Calculated properties

Formula; Space group; Case; Method; Remark; ω_max(Γ) [1/cm]; measured
cubic AsB; -; -1.5% uniaxial strain parallel to [001]; PBEsol+D3; without LO-TO splitting; 708; unstrained AsB (zinc blende, F-43m): highest zone-centre phonon 697.7 cm⁻¹ (single crystal, Raman spectroscopy)
Mg₃S₂Te₄Zn₃; #156; -; PBEsol; without LO-TO splitting; 373; -